Simulation summary

* VMnFe4 in P-6m2: PBE (remark: doubtful) density of electronic states g(E) within roughly 0.4 eV on either side of the Fermi level 1.254 states/eV per atom, near-EF spin polarization -4.19 %, maximum site-projected spin moment 3.109 μ_B
* orthorhombic Li5OBr3 in Immm: PBE0 calculated bandgap 6.5 eV
* monoclinic thallium bismuth fluoride Tl2BiF5 in C2/c: PBE heat of formation -2.1 eV per atom
* trigonal silver platinum bromide Ag2PtBr6 in P-31m: r2SCAN+rVV10 cell volume per atom 25 A^3/atom
* rhombohedral scandium boride ScB in R-3m: LDA heat of formation -0.7 eV per atom
* orthorhombic intermetallic KGa2 in Imma: PBE cell volume per atom 26 A^3/atom
* tetragonal titanium tantalum carbide TiTaC2 in P4/mmm: r²SCAN room-temperature resistivity 15 μΩ cm
* AgFeS2 in I-42d: HSE06 calculated bandgap 1.9 eV [measured: AgFeS2 (I-42d): band gap 0.88 eV (nanostructure, optical measurements on nanowire ensembles)]
* hexagonal TaNb2CN2 in P-6m2: PBEsol frequency of the lowest Γ-point optical mode (negative values denote imaginary frequencies) 134.0 1/cm, ρph(300 K) in the ab plane 12.77 μΩ cm, 300 K lattice-scattering resistivity along c 79.45 μΩ cm, electron-phonon coupling constant λ 0.281, electron mean free path at 300 K 8.135 nm
* orthorhombic iron cobalt boride FeCoB in Amm2, uniaxially strained by +3% along [100]: PBE density of electronic states g(E) within roughly 0.4 eV on either side of the Fermi level 0.874 states/eV per atom, near-EF spin polarization -36.63 %, maximum site-projected spin moment 2.279 μ_B, strain energy per atom 6.222 meV per atom, stress along the uniaxial loading direction (positive for tension) 7.738 GPa
* rhombohedral ordered Mg0.5Zn0.5O in R-3m: HSE06 calculated smallest valence-to-conduction band separation at the same k-point 4.11 eV [measured: Mg0.5Zn0.5O (alloy, P63mc): band gap 4.5 eV (film)]
* trigonal zirconium titanium carbide Zr2TiC3 in P-3m1: PBEsol room-temperature resistivity 17 μΩ cm
* RbMgMnSb2 in I-4m2, double counting: fixed, kelvin: 600: PBEsol+DMFT at 600 K with a fixed double counting, paramagnetic band gap of the paramagnetic state from DMFT 0.0 eV, DMFT long-time local moment along one axis in the paramagnetic state, maximum over sites 3.9 μ_B, max. local √⟨m_z²⟩ (DMFT) 4.02 μ_B
* monoclinic ordered W0.5Mo0.5Te1.5Se0.5 in Pm: r²SCAN conduction-band effective mass 0.79 m0
* anatase-type ZrO2 in I4_1/amd: r²SCAN density 4.75 g/cm3, decomposition energy (negative if stable) 48 meV per atom, cohesive energy 7.48 eV per atom [measured: ZrO2 (P21/c): cohesive energy 7.59 eV per atom (atomization enthalpy at 298 K, from measured heats, thermochemical cycle); ZrO2 (monoclinic, P21/c): density 5.65 g/cm³]
* tetragonal barium magnesium manganese arsenide BaMgMn4As4 in I4mm: r²SCAN density 5.12 g/cm3, decomposition energy (negative if stable) 41 meV per atom, cohesive energy 3.55 eV per atom, D(EF) 0.13 per eV per atom
* tetragonal LiBeBN2 in P4_2/m: PBE density 1.99 g/cm3, decomposition energy (negative if stable) 195 meV per atom, cohesive energy 5.26 eV per atom
* ThCoSn in P-62m: r²SCAN bulk modulus 117 GPa
* hexagonal zirconium platinum carbide Zr2PtC in P6_3/mmc: r²SCAN total magnetic moment per atom 0.0 μB per atom
* delafossite CuLaO2 in R-3m: vdW-DF-cx (remark: doubtful) hole effective mass (harmonic mean over directions) 1.919 m0
* orthorhombic intermetallic NbReOs2 in Cmcm: r²SCAN density 18.08 g/cm3, cohesive energy 7.58 eV per atom, D(EF) 1.03 per eV per atom
* monoclinic nickel oxide Ni7O8 in P2_1/m: r2SCAN+U maximum on-site magnetic moment 1.66 μ_B, magnetization 0.00 T, magnetic energy difference ΔE = E_other − EFM (lowest-energy other order) -77 meV per magnetic atom
* rhombohedral hafnium indium carbide Hf2In5C in R-3m: r2SCAN+rVV10 cell volume per atom 21 A^3/atom
* rhombohedral calcium lead oxide Ca2Pb3O8 in R-3m: r2SCAN+rVV10 cell volume per atom 15 A^3/atom
* cubic thorium nickel antimonide Th3Ni3Sb4 in I-43d: r²SCAN density 10.15 g/cm3, decomposition energy (negative if stable) -184 meV per atom, cohesive energy 5.20 eV per atom
* cubic In7GeIrO8 in F-43m, temperature: 300: Boltzmann equation in PET-MAD, on a structure that the potential relaxed and DFT didn't relative coherence contribution to the lattice thermal conductivity at 300 K (BTE, machine-learned potential) 5 %, 4ph share of the total scattering rate of heat-carrying phonons at 300 K (phonon BTE with an ML potential) 9 %, phonon mean free path at which the normalized cumulative κL reaches 0.5 (BTE with an MLFF, T = 300 K) 93.8 nm
* graphite (C) in P6_3/mmc, uniaxially strained by -3% along [11-20]: rev-vdW-DF2 calculated bandgap 0.0 eV [measured: unstrained C (graphite, P63/mmc): band gap 0.0 eV (0 K)]
* orthorhombic Ag2AuAsS4 in Pmn2_1: r2SCAN+rVV10 shear modulus of elasticity 15 GPa, elastic modulus 41 GPa
* orthorhombic sodium mercury chloride NaHgCl3 in Pnma: r2SCAN+rVV10 cell volume per atom 25 A^3/atom
* antifluorite Li2Se: PBEsol frequency of the lowest Γ-point optical mode (negative values denote imaginary frequencies) 288.1 1/cm, average ε∞ 4.428, long-wavelength index of refraction (isotropic average) 2.104, linear birefringence (e-ray index minus o-ray index) 0.000
* beta-CoAl: LDA density of electronic states g(E) within roughly 0.2 eV on either side of the Fermi level 0.483 states/eV per atom, Fermi-surface average of vF 3.181 10⁵ m/s, Hill shear modulus 123.3 GPa, Young's modulus (Voigt–Reuss–Hill average) 308.7 GPa, C11 321.8 GPa, C12 150.2 GPa [measured: Young's modulus 300 GPa]
* orthorhombic nickel silicide NiSi(110) surface in Pmmn, 6.6-Å-thick slab: PBEsol average nearest-neighbor distance 2.311 Å, distance between the top and bottom atomic planes of the slab 4.468 Å, min. internuclear distance 2.294 Å